Calculated properties

| Compound | Space group | System | Method | Remark | Result | experimental value |
|---|---|---|---|---|---|---|
| CsAsCl4 | P21 | - | PBEsol, with the gap widened to HSE06's | - | ε∞ (scissor-corrected to the HSE06 gap) 3.0; static dielectric constant with the band gap corrected to the HSE06 value 7.8 | - |
| Ti4W2C3P3 | C2/c | - | r²SCAN | - | Drude plasma frequency 2.99 eV; root-mean-square Fermi velocity 3.67 ×10⁵ m/s; figure of merit ρ0λ 22.0 ×10⁻¹⁶ Ω m²; smallest intraband plasma frequency 2.73 eV; ħω_p (max) 3.17 eV; figure of merit ρλ along the optimal transport axis 19.8 ×10⁻¹⁶ Ω m² | - |
| a-O66.67Zr33.33 | - | Yb_Zr defect, ⟨…⟩ over sites | HSE | this method missed its lab check; a learned potential made the glass; often inside a band | -1 → -2 charge transition level above the valence band top, atoms fixed in the relaxed structure of charge state -1 5.61 eV; unrelaxed charge transition level, energy below E_CBM, -1 → -2 in the -1 geometry -0.40 eV | - |
| CoP4O12 | P21 | - | r²SCAN+U | - | net magnetic moment μ 0.0 μ_B/atom | - |
| AgCuMg4In2S8 | Pm | - | r²SCAN | - | net magnetic moment μ 0.0 μ_B/atom | - |
| TiW18O38 | P3 | temperature: 300, grain: 50 | r²SCAN+U | - | maximum directional κL at room temperature from the r2SCAN+U phonon Boltzmann transport equation 16.75 W/m-K; average κL at room temperature without isotope scattering (r2SCAN+U, phonon BTE) 16.68 W/m-K; relative weight of four-phonon processes in the scattering of heat-conducting phonons at room temperature (r2SCAN+U Boltzmann transport) 1.3 %; r2SCAN+U BTE phonon MFP at 50% thermal conductivity accumulation at room temperature 236.2 nm; lattice thermal conductivity along the a axis at room temperature from the Boltzmann transport equation with r2SCAN+U 16.75 W/m-K; b-axis κL at room temperature from the phonon BTE with r2SCAN+U 16.75 W/m-K | - |
| CdSiN2 | Pna21 | - | DD-RSH-CAM with spin-orbit coupling | - | calculated Eg^dir − Eg (DD-RSH-CAM) 0.55 eV | - |
| MgCoGe | P4/nmm | - | r²SCAN | - | K0 89 GPa | - |
| La2HfVN5 | Cmc21 | - | r²SCAN | - | occupation n_3d per V atom 3.2; VBM-referenced center of mass of the occupied V 3d partial DOS -3.08 eV; occupation n_2p per N atom 4.0; VBM-referenced center of mass of the occupied N 2p partial DOS -2.07 eV | - |
| AgAlP2S6 | Fdd2 | - | r²SCAN | - | me* (DOS) 1.4 m₀; effective conduction band density of states (300 K) 4.2e+19 cm^-3; E_CB2 − E_CB1 0.65 eV; hole mass 3.2 m₀; DOS effective mass m*_DOS (holes) 5.4 m₀; effective density of states for holes at room temperature 3.1e+20 cm^-3 | - |
| Cu2BeSiTe4 | I-4 | temperature: 300 | r²SCAN+rVV10 | - | phonon thermal conductivity along the c axis at room temperature from r2SCAN Boltzmann transport calculations 12.20 W/m-K | - |
| Hg4ZnSe2Te3 | R3m | - | LDA | - | formation energy per atom -0.2 eV per atom | - |
| C32H30CoN2O10 | P-1 | - | r²SCAN+rVV10 | - | me* (DOS) 11 m₀; effective conduction band density of states (300 K) 9.7e+20 cm^-3; energy of the next same-spin conduction band above the lowest conduction band 0.40 eV; separation between the spin-up and spin-down conduction band minima 0.41 eV; hole mass 36 m₀; DOS effective mass m*_DOS (holes) 6.3 m₀ | - |
| KCaAl2F9 | C2221 | - | r²SCAN | - | minimum Al–F interatomic distance 1.77 Å; minimum Ca–F interatomic distance 2.16 Å; minimum K–F interatomic distance 2.68 Å | - |
| K2BaO2 | P-3m1 | - | r²SCAN+SOC | - | valence-band spin-splitting energy 0.00 meV; coefficient α of the SOC-induced valence-band spin splitting 0.00 eV Å; conduction-band spin splitting 0.00 meV; linear spin-splitting coefficient of the conduction band 0.00 eV Å | - |
| W2B3 | Imm2 | - | r²SCAN | - | unscreened Drude plasma energy 5.60 eV; smallest principal value of unscreened ħω_p 5.40 eV; −Re(ε)/Im(ε) at a wavelength of 633 nm 0.01; solar absorptance of an opaque sample 42 %; T_vis of a 10 nm film 24 %; hyperbolic bandwidth 0.00 eV | - |
| La2Ag2Sn | P4/mbm | - | r²SCAN | - | interband part of Im ε(ω) at a photon energy of 0.5 eV 55; interband part of Im ε(ω) at a photon energy of 0.75 eV 38; interband part of Im ε(ω) at a photon energy of 1 eV 39; interband part of Im ε(ω) at a photon energy of 1.25 eV 25; interband part of Im ε(ω) at a photon energy of 1.5 eV 20; interband part of Im ε(ω) at a photon energy of 2 eV 18 | - |
| Ag2Nb4O11 | Cc | - | r²SCAN | - | electron Fröhlich coupling constant 3.78; polaron binding energy for electrons 261 meV; mean polar LO phonon energy 66 meV | - |
| AgInTeSe | I212121 | - | r²SCAN+D4 | - | formation energy per atom -0.4 eV per atom | - |
| Tl2PbPuCl8 | P2/m | - | r²SCAN+rVV10 | - | formation energy per atom -1.6 eV per atom | - |
| La2Pd2In | Cmmm | - | r²SCAN | - | ⟨q_Bader⟩(La) 1.44 e; ⟨q_Bader⟩(Pd) -1.08 e; ⟨q_Bader⟩(In) -0.72 e | - |
| Sr2RhPaO6 | Fm-3m | - | r²SCAN | - | me* (DOS) 45 m₀; effective conduction band density of states (300 K) 7.6e+21 cm^-3; E_CB2 − E_CB1 0.19 eV; hole mass 1.6 m₀; DOS effective mass m*_DOS (holes) 9.4 m₀; effective density of states for holes at room temperature 7.3e+20 cm^-3 | - |
| Bi3O4Cl | C2/c | - | r²SCAN shifted to the HSE06 gap | - | long-wavelength index of refraction 2.21; high-frequency dielectric constant ε∞ 4.89; index of refraction n for 589 nm light 2.30; Δn (long-wavelength limit) 0.030; birefringence at a wavelength of 589 nm 0.030; Abbe no. 20 | - |
| potassium metatitanate | Cmcm | - | r²SCAN | - | K0 62 GPa | - |
| elemental silicon-I | - | Au_Si–C_i center | HSE | Au_Si–C_i(+1) can rearrange into a lower defect; Au_Si–C_i can rearrange into a lower defect | total spin moment for q = +1 2 μB | - |
| Sr2La2O5 | Cmce | - | PBEsol ΔSCF, scaled to measurement | - | estimated lowest 4f→5d absorption energy of Ce³⁺ 2.58 eV | - |
| monazite-type CaSO4 | P21/c | - | r²SCAN+rVV10 | - | formation energy per atom -2.4 eV per atom | CaSO4 (β): formation enthalpy = -339.21 kcal/mol, or -2.4516 eV/atom (single crystal, 298 K) |
| C3H4N2O2 | C2/c | - | r²SCAN+rVV10 | - | electron effective mass along a direction 17° from the reciprocal axis c* 1.3 m₀; electron effective mass along [010] 2.2 m₀; electron effective mass along a direction 17° from [100] 2.9 m₀ | - |
| Nb2Co5Ir | Amm2 | - | r²SCAN | - | elastic stiffness C44 95.1 GPa; elastic stiffness C55 89.7 GPa; elastic stiffness C66 91.5 GPa | - |
| ZnZr2F11 | C2/c | - | HSE | - | calculated bandgap energy 2.2 eV | - |
| vanadium dioxide fluoride | Cc | - | r²SCAN | - | shear modulus of elasticity 30 GPa; Young's modulus of elasticity 68 GPa | - |
| BaZnAsF | P4/nmm | - | HSE06+SOC | - | intrinsic Seebeck coefficient at 600 K -355 uV/K; intrinsic Seebeck coefficient at 900 K -238 uV/K | - |